Computed values

grossular (Ca₃Al₂Si₃O₁₂) by r²SCAN → magnetic moment per atom 0.00 μB per atom
Nd2TiO5 in Pnma by r²SCAN → mean vibrational wavenumber of the Nd sublattice 141 1/cm, mean vibrational wavenumber of the Ti sublattice 354 1/cm, mean vibrational wavenumber of the O sublattice 410 1/cm
P6/mmm ZrB2(11-20) on P-3m1 Cs2PtC2(10-10) by r2SCAN+rVV10 with HSE06 band edges (remark: this method failed a lab check: a barrier's change between two metals on one substrate) → Schottky barrier Φn 0.19 eV, Schottky barrier Φp 1.32 eV
Mg₂HfGeSe₆ in R3, #146 by HSE12s → theoretical energy band gap 0.68 eV
stannite Cu₂ZnGeSe₄, +1% uniaxial strain along [110] by HSE06 → cell volume per atom 22.2 A^3/atom [lab value: unstrained Cu2ZnGeSe4 (I-42m): volume 21.73 Å³/atom (diffraction)]
ZrTa3Ir4Si4 in Pm, neutral Ir vacancy (site 3 of 4), 24-atom cell, from the pure elements by PBEsol → E_f 2.91 eV
C8H16CuIN2 in C2221 by r2SCAN + SOC → valence-band spin splitting 0.00 meV, conduction-electron spin splitting 0.00 meV
Au₃Bi₂Sb in Cmcm, #63 by r2SCAN+rVV10 → hyperbolic window width 0.00 eV, interband ε2 averaged over 800–2500 nm 33
RaTl3 in P63/mmc by r²SCAN → principal component of the electric field gradient at the radium site -0.38 ×10²¹ V/m², (Vxx − Vyy)/Vzz at the Ra site 0.00, principal component of the electric field gradient at the thallium site 2.18 ×10²¹ V/m², (Vxx − Vyy)/Vzz at the Tl site 0.48
CdCN₂ in R3̄m, #166, -1.5% biaxial strain in the (11-20) plane by HSE06+BSE → binding energy of the lowest Q = 0 exciton 0.397 eV, refractive index at 589 nm including excitonic effects 2.136
CaIrF₆ in R3̄, #148 by r²SCAN → 5d-projected electron count per Ir site in the occupied bands 6.4, Ir 5d-band center vs. VBM (occupied states) -3.28 eV, 2p-projected electron count per F site in the occupied bands 5.6, F 2p-band center vs. VBM (occupied states) -4.59 eV
monoclinic ZrO2 in P21/c, interstitial H next to interstitial O by HSE06 → magnetic moment (q = +1) 0 μB, magnetic moment (q = -1) 0 μB, magnetic moment (q = -3) 0 μB
Rb₃Mn₂Se₄ in C2/c, #15 by r2SCAN+rVV10 → principal component of the electric field gradient at the manganese site 4.26 ×10²¹ V/m², (Vxx − Vyy)/Vzz at the Mn site 0.27, abs(CQ) for Mn 34.0 MHz, highest Mn NQR frequency 10.1 MHz
SrCuPaS4 in P21/m by r²SCAN → ΔE_hull 22 meV atom⁻¹, E_coh 5.08 eV per atom, density 5.48 g cm⁻³, formation enthalpy with spin-orbit coupling -1.673 eV per atom
Mg₂PtSi in P6₃/mmc, #194 by r²SCAN → absorptive part of the interband relative permittivity at 0.5 eV 12, absorptive part of the interband relative permittivity at 0.75 eV 12, absorptive part of the interband relative permittivity at 1 eV 5.8, absorptive part of the interband relative permittivity at 1.25 eV 5.1, absorptive part of the interband relative permittivity at 1.5 eV 8.5, absorptive part of the interband relative permittivity at 2 eV 17
marcasite RhN₂, +1.6% uniaxial strain along [010], other dimensions held by r²SCAN → theoretical energy band gap 0.00 eV